Table 9. First ionization potential of some elements
Element	IE (eV)
europium	5.67
gadolinium	6.15
terbium	5.86
dysprosium	5.94